Computed values

Compound & Space group & lab value & Functional & Calculated minimum vertical gap between the valence and conduction bands [eV] \\
\hline
RbCuZrSe3 & Cmcm & band gap 0.95 eV (diffuse reflectance) & PBE & 0.27 \\
CsLuMgO3 & Cmcm & - & HSE06 & 5.07 \\